Simulation summary

| crystal | symmetry | case | lab value | method | remark | volume [Å³ per atom] |
|---|---|---|---|---|---|---|
| fcc Ca | Fm-3m | -3% biaxial strain in the (001) plane | unstrained Ca (Fm-3m): volume = 43.63 Å³/atom (299 K, diffraction) | PET-OMAD-S (machine-learned potential) | - | 40 |
| PdPtBr4 | P-4n2 | no spin | - | r2SCAN+rVV10 | - | 27 |
| Ba₂SeS | P4/mmm | - | - | DFT-LDA | - | 33 |
| Ag4NiO2F | R-3m | - | - | DFT (r2SCAN) | - | 13 |
| infinite-layer CaCuO₂ | - | - | - | revPBE | - | 12 |
| alpha-As₂Te₃ | C2/m | - | volume = 28.47 Å³/atom (diffraction) | DFT (r2SCAN) | - | 31 |
| PbB₂₆O₄₀ | C2 | - | - | hybrid DFT (HSE06) | - | 10 |
| HgCdSeTe | Pmm2 | - | - | DFT (PBE) | - | 33 |
| CNBr | Pmmn | - | - | r2SCAN+rVV10 | - | 21 |
| Li2SiTeO6 | C2 | - | - | DFT (r2SCAN) | - | 10 |
| magnesium ruthenium bromide MgRuBr₄ | Fdd2 | - | - | r2SCAN+rVV10 | - | 23 |
| rock-salt BaSe | Fm-3m | at 4 GPa | BaSe (Fm-3m) at ambient pressure: volume = 35.94 Å³/atom (diffraction) | PW91 | - | 33 |
| sodium beryllium phosphide Na₄BeP₂ | R-3m | - | - | r2SCAN+rVV10 | - | 23 |
| tungsten titanium oxide WTiO₄ | Imm2 | - | - | DFT (PBE) | - | 18 |
| wurtzite AlN | P6₃mc | at a pressure of 1.5 GPa | AlN (P63mc) at ambient pressure: volume = 10.43 Å³/atom (diffraction) | MEAM (force field) | - | 10 |
| potassium lithium beryllium phosphide KLi₂Be₃P₃ | P2₁/m | - | - | r2SCAN+rVV10 | - | 17 |
| NaSbF₆ | Fm-3m | +3% uniaxial deformation along [111] | unstrained NaSbF6 (Fm-3m): volume = 17.13 Å³/atom (diffraction) | PET-OMat-S (machine-learned potential) | - | 19 |
| molybdenum aluminum boride Mo₂Al₃B₁₀ | C2/m | - | - | DFT (r2SCAN) | - | 9 |
| α-Zr₂N₂S | - | at a pressure of 8 GPa | Zr2N2S (P-3m1) at ambient pressure: volume = 14.43 Å³/atom (diffraction) | WC | - | 14 |
| Ga2AlSb3 | Imm2 | - | - | DFT-LDA | - | 28 |
| lithium beryllium oxide Li₂BeO₂ | I-42d | - | - | DFT (r2SCAN) | - | 8 |
| (TeOCl₂)(Br₂) | P1 | - | - | DFT (r2SCAN) | - | 32 |
| Ti-Ni compound TiNi | P4/nmm | - | TiNi (P21/m): volume = 13.64 Å³/atom (diffraction) | DFT (PBE) | - | 14 |
| fluorite-type AuIn₂ | - | -0.5% uniaxial deformation along [001] | unstrained AuIn2 (Fm-3m): volume = 22.91 Å³/atom (diffraction) | DFT (r2SCAN) | - | 24 |
| CdBeSSe | P3m1 | - | - | MACE-MPA-0+D3(BJ) (machine-learned potential) | - | 21 |
| rock-salt TaC | Fm-3m | - | volume = 11.04 Å³/atom (diffraction) | DFT (r2SCAN) | - | 11 |
| AlB2-type MgB₂ | - | biaxial ε_∥ = -1.6%, (11-20) plane | unstrained MgB2 (P6/mmm): volume = 9.68 Å³/atom (diffraction) | PET-OMat-S (machine-learned potential) | - | 9 |
| HfTaC2 | P-3m1 | - | - | SevenNet-l3i5 (machine-learned potential) | - | 13 |
| RbICl₂ | R-3m | - | - | r2SCAN+rVV10 | - | 32 |
| LiLuO2 | I41/amd | - | - | PET-OMAD-S (machine-learned potential) | doubtful: it relaxed to a cell whose proportions differ from the given one's by over 8% | 11 |
| MgZnSe2 | R-3m | +1% biaxial strain in the (0001) plane | - | DFT (PBE) | - | 20 |
| lanthanum scandium oxide LaScO₃ | P-6m2 | - | LaScO3 (Pnma): volume = 13.31 Å³/atom (diffraction) | MS2 | - | 19 |